Calculated properties

orthorhombic MoIr$_{2}$Co (Cmcm) ((001) in-plane biaxial strain of +1.5%) was studied in r2SCAN, where its lattice constant a equals 5.492 Å, its lattice constant b equals 9.449 Å, its lattice constant c equals 4.237 Å, its density equals 16.29 g/cm³, its mean distance to the nearest neighbour equals 2.615 Å and its shortest distance from Co to its first shell of neighbours equals 2.611 Å. Within r2SCAN with HSE06 band edges, VNi2 on Si(110) (remark: this method failed its lab check) is found to have an electron barrier of 0.54 eV and a hole barrier of 0.58 eV. Within r2SCAN+rVV10, the (0001) surface of WTeSe (P-3m1) is found to have a surface ionization energy of 4.8 eV. NaInH4 (Cmcm) was studied in r2SCAN+D3(BJ), where its static dielectric constant equals 7. Within r2SCAN, tetragonal PtAgZn$_{2}$ (P4/mmm) is found to have a plasma frequency of 7.37 eV, a rms Fermi velocity of 12.5 ×10⁵ m/s, a resistivity times mean free path of 11.9 ×10⁻¹⁶ Ω m², a lowest plasma frequency of 6.65 eV, a highest plasma frequency of 8.63 eV and a resistivity times mean free path along best axis of 9.29 ×10⁻¹⁶ Ω m². Within r2SCAN+SOC, trigonal Ge$_{2}$Sb$_{2}$S$_{5}$ (P$\bar{3}$m1) (remark: The undoped crystal's own electrons and holes change the coefficient by 10 μV/K or more up to 10²⁰ per cm³ at 300 K, up to 10²⁰ at 600 K and up to 10²¹ at 900 K, and the second set's often at heavier doping and lower temperature too. Those values, of which some even have their sign reversed, hang on the overlap, and on giving electrons and holes the same relaxation time. r2SCAN can close a real gap. HSE06 gives these bands a gap of 0.07 eV) is found to have a undoped conductivity over relaxation time (300 K) of 9.1 ×10¹⁸ per Ω m s, a undoped conductivity over relaxation time (600 K) of 13 ×10¹⁸ per Ω m s and a undoped conductivity over relaxation time (900 K) of 17 ×10¹⁸ per Ω m s. GeAsSe (Pnna) was studied in r2SCAN+rVV10 shifted to the HSE06 gap, where its theoretical onset above band gap equals 0.16 eV, its onset of direct absorption at 10 per μm equals 2.59 eV, its direct absorption at 589 nm equals 0.00 per μm and its efficiency of an ideal solar cell 0.5 μm thick by direct absorption equals 13.1 %. Within r2SCAN, orthorhombic CaAlGe (Pnma) is found to have an interband ε2 (0.5 eV) of 27, an interband ε2 (0.75 eV) of 26, an interband ε2 (1 eV) of 25, an interband ε2 (1.25 eV) of 20, an interband ε2 (1.5 eV) of 17 and an interband ε2 (2 eV) of 16. trigonal SnPt$_{2}$Se$_{6}$ (P$\bar{3}$m1) ((0001) in-plane biaxial strain of +0.5%) was studied in rVV10, where its density of states within about 0.2 eV of the Fermi level equals 0.191 states/eV per atom, its energy relative to the unstrained cell equals 0.508 meV/atom and its mean in-plane stress, positive in tension equals 0.652 GPa. filled β-cristobalite-type CsTaN$_{2}$ was studied in PBEsol, where its lowest optical phonon at the zone centre (negative if imaginary) equals -110.9 cm⁻¹, its mean electronic relative permittivity equals 6.389, its long-wavelength refractive index (mean over directions) equals 2.528 and its birefringence (extraordinary less ordinary index) equals 0.000. Within r2SCAN+U, monoclinic MgNiGe$_{2}$O$_{6}$ (C2/c) is found to have a bulk over shear modulus of 1.95, a longitudinal sound speed of 6.85 km/s, a transverse sound speed of 3.78 km/s, a mean sound speed of 4.21 km/s, a Debye temperature of 567 K and a minimum lattice thermal conductivity of 1.6 W/(m K). Within HSE06, monoclinic RuOsTe$_{2}$S$_{2}$ (Pc) is found to have a theoretical least direct gap of 1.03 eV. Within MACE-MPA-0+D3(BJ) (machine-learned potential), rhombohedral CdLa$_{2}$MnO$_{6}$ (R$\bar{3}$) is found to have a bulk modulus of 141 GPa. Within r2SCAN, LiMnC (P4/nmm) is found to have a largest atomic moment of 2.47 μB, a magnetisation of 0.00 T, a size of the spin polarisation at Fermi level of 0.00 % and a lead of parallel spins over the best other order of -92 meV per magnetic atom. Within MS2, ZrNiSn half-Heusler is found to have a volume of 19 Å³ per atom. In the lab, ZrNiSn (F-43m) shows a volume of 19.04 Å³/atom (diffraction). amorphous In64Zn36 oxide was studied in r2SCAN (remark: a learned potential made the glass), where its static dielectric constant equals 15.804. Within r2SCAN, tetragonal GdOs$_{2}$Al$_{2}$B (P4/mmm) is found to have an electrons per atom (filled shells, Gd 5d) of 2.1, a band centre from the Fermi level (filled shells, Gd 5d) of -2.76 eV, an electrons per atom (filled shells, Gd 4f) of 7.1, a band centre from the Fermi level (filled shells, Gd 4f) of -5.36 eV, an electrons per atom (filled shells, Os 5d) of 7.1 and a band centre from the Fermi level (filled shells, Os 5d) of -3.10 eV. triclinic RhPd$_{7}$Cu$_{4}$ (P$\bar{1}$) was studied in r2SCAN, where its net magnetic moment equals 0.1 μB per atom. Within HSE06, a Sn monovacancy ($\mathrm{V_{Sn}}$) in tetragonal Ta$_{2}$RuPtSn$_{2}$ (I$\bar{4}$2d) is found to have a transition level above valence band (+2/+1) of 0.46 eV, a transition level below conduction band (+2/+1) of 0.99 eV, a transition level above valence band (+1/0) of 0.62 eV, a transition level below conduction band (+1/0) of 0.83 eV, a transition level above valence band (0/-1) of 0.83 eV and a transition level below conduction band (0/-1) of 0.61 eV. Within r2SCAN, WPd2Au (P4/mmm) (remark: metallic, and in good metals electrons carry most of the heat) is found to have a bulk over shear modulus of 2.88, a longitudinal sound speed of 4.34 km/s, a transverse sound speed of 2.11 km/s, a mean sound speed of 2.38 km/s, a Debye temperature of 283 K and a minimum lattice thermal conductivity of 0.76 W/(m K). orthorhombic ZrAu$_{4}$In (Cmmm) was studied in r2SCAN, where its absorption of a small sphere in water (400 to 700 nm) equals 11 μm²/μm³ and its absorption of a small sphere in water (700 to 1350 nm) equals 4.3 μm²/μm³. Nb2Au (I4/mmm) was studied in r2SCAN, where its states at the Fermi level per eV per atom of its element (Nb 4d) equals 0.62 and its states at the Fermi level per eV per atom of its element (Au 5d) equals 0.12. ScRu4B4 (I41/acd) was studied in r2SCAN, where its shear modulus equals 101 GPa and its Young's modulus equals 268 GPa. orthorhombic InGa$_{2}$AlP$_{4}$ (Pmm2) was studied in DD-RSH-CAM, where its theoretical smallest direct gap equals 2.336 eV. Within SevenNet-l3i5 (machine-learned potential), orthorhombic Na$_{4}$Br$_{2}$IClF$_{4}$ (Amm2) (remark: without LO-TO splitting) is found to have a highest zone-center phonon frequency of 357 cm⁻¹. triclinic SnTiSiGeO$_{7}$ (P1) was studied in PBEsol, where its bulk modulus equals 108 GPa. CuNiAsS2 (Cmc21) was studied in r2SCAN, where its reflectance (450 nm) equals 44 %, its reflectance (550 nm) equals 44 %, its reflectance (633 nm) equals 48 % and its reflectance (650 nm) equals 48 %. Within r2SCAN shifted to the HSE06 gap+SOC, monoclinic CsRbAgBi (P2$_{1}$/m) is found to have a refractive index at 589 nm (at 35° from a) of 3.07, a refractive index at 589 nm (along b) of 3.96 and a refractive index at 589 nm (at 51° from c) of 4.54. Within r2SCAN, orthorhombic La$_{2}$Cu$_{3}$Ge (Fmmm) is found to have a states at the Fermi level per eV per atom of its element (La 5d) of 0.98, a states at the Fermi level per eV per atom of its element (La 4f) of 0.091, a states at the Fermi level per eV per atom of its element (Cu 3d) of 0.11, a states at the Fermi level per eV per atom of its element (Ge 4s) of 0.023 and a states at the Fermi level per eV per atom of its element (Ge 4p) of 0.51. hexagonal Zr$_{2}$GaC (P6$_{3}$/mmc) was studied in r2SCAN, where its volume equals 17 Å³ per atom. triclinic NaV$_{3}$O$_{6}$ (P$\bar{1}$) was studied in r2SCAN+U, where its hole mass (at 2° from a) equals 2.8 m_e and its hole mass (at 5° from b) equals 19 m_e. RbBaCl3 (P4/mbm) was studied in PBEsol (remark: doubtful: two programs disagree under PBEsol), where its hole mass (harmonic mean over directions) equals 2.324 m_e.